DFT results

Ba4AgCu2InO8 in I4/mmm
functional: r2SCAN meta-GGA
volume: 16.5 Å³ per atom

ThSn2 in Cmcm
functional: linear response in PBEsol
electron-phonon coupling λ: 0.22

Cd2SnSe4 in I-4
functional: HSE06 hybrid DFT
theoretical band gap: 1.66 eV

Y2TeSe3 in Imm2, wavelength: 633, thickness: 10
functional: r²SCAN, for the best-conducting or the mean polarisation
energy of the lowest plasmon for the best-conducting or the mean polarisation: 2.45 eV

KCrSnS4 in P2/m
functional: r2SCAN meta-GGA
density-of-states mass of the electrons: 0.87 mₑ
electron mass in the lightest direction: 0.40 mₑ
electron mass in the heaviest direction: 3.41 mₑ
electrons' distance to the next band at their edge: 1.21 eV
density-of-states mass of the holes: 3.43 mₑ
hole mass in the lightest direction: 0.46 mₑ

BaRh2AsP in I4mm
functional: r2SCAN meta-GGA
density: 7.23 g/cm³
energy above competing phases: 2 meV/atom
cohesive energy: 4.86 eV/atom
states at Fermi level: 0.66 per eV per atom

RbTaO3 in R3m
functional: HSE06 with spin-orbit coupling
spin splitting at the conduction edge in HSE06: 3 meV
split-off energy of the conduction edge in HSE06: 0.393 eV
band gap with spin-orbit coupling in HSE06: 3.78 eV
spin splitting at the valence edge in HSE06: 0.000 meV
Rashba coefficient of the conduction edge in HSE06: 0.16 eV Å
Rashba coefficient of the valence edge in HSE06: 0.03 eV Å

NaCl-type HfC, +1.5% shear strain between [001] and [110]
functional: r2SCAN meta-GGA
lowest optical phonon at the zone centre (negative if imaginary): 415.2 cm⁻¹

ullmannite-type IrSbS, start: r²SCAN
functional: G₀W₀@r²SCAN
least direct gap by G0W0 from r2SCAN: 2.14 eV
excess of the least direct gap over the band gap by G0W0 from r2SCAN: 0.21 eV

MnSe in P63mc
functional: HSE06 hybrid DFT
theoretical least direct gap: 3.32 eV
experiment: MnSe (P63mc): band gap 3.5 eV (nanostructure, optical gap)

KIr2Sb2 in I4/mmm
functional: r2SCAN meta-GGA
density: 8.73 g/cm³
energy above competing phases: 5 meV/atom
cohesive energy: 4.40 eV/atom
states at Fermi level: 0.32 per eV per atom

Ta2CuAl5 in P4/mmm
functional: EAM (force field)
volume: 16.1 Å³ per atom

AgCuGe2 in P-3m1
functional: GGA-PBEsol
elastic Debye temperature: 247.2 K

Ti2RuAl in P4/mmm, on the lattice of Ti2RuCu
functional: GGA-PBEsol
theoretical band gap: 0.00 eV

InAl2As3 in I-4m2, on the lattice of InAl2Sb3
functional: r²SCAN+D3(BJ)
remark: doubtful: so small a gap may close between the k-points
theoretical band gap: 0.06 eV

Cu2GaAlS4 in I-4
functional: r2SCAN meta-GGA
theoretical least direct gap: 1.68 eV

Sr2ZnN2 in I4/mmm
functional: GGA-PBEsol
lowest optical phonon at the zone centre (negative if imaginary): 110.2 cm⁻¹
mean lattice thermal conductivity at 300 K: 6.531 W/(m K)
lattice thermal conductivity across the c axis at 300 K: 5.957 W/(m K)
lattice thermal conductivity along the c axis at 300 K: 7.677 W/(m K)
mean lattice thermal conductivity at 300 K with a single isotope of each element: 6.685 W/(m K)

antifluorite Na2Se
functional: GW (G₀W₀@PBE)
theoretical band gap: 3.66 eV

BN in P-6m2, neutral boron self-interstitial, 36-atom cell
functional: DFT-LDA
net spin moment of the cell: 1 μB
largest spin moment on one atom: 0.377 μB

YFeB4 in Cmmm, no spin
functional: r2SCAN meta-GGA
bulk modulus: 222 GPa

A15 V3Sb
functional: GGA-PBE
volume: 15.0 Å³ per atom
experiment: volume 15.07 Å³/atom (diffraction)

TiSSe in P-3m1, sheet, 1 layer
functional: PET-MAD-S 1.6 (machine-learned potential)
remark: doubtful: it includes the strain energy of another functional's geometry
cleavage energy: 0.02 J/m²

NaCl(001), 5.6 Å film
functional: GGA-PBE
surface electron affinity: 1.81 eV
experiment: NaCl (Fm-3m): surface electron affinity 0.5 eV (single crystal, from Ag vacuum threshold minus Ag contact barrier, internal photoemission threshold)

MgRhB4 in Cmmm
functional: r2SCAN meta-GGA
net magnetic moment: 0.00 μB per atom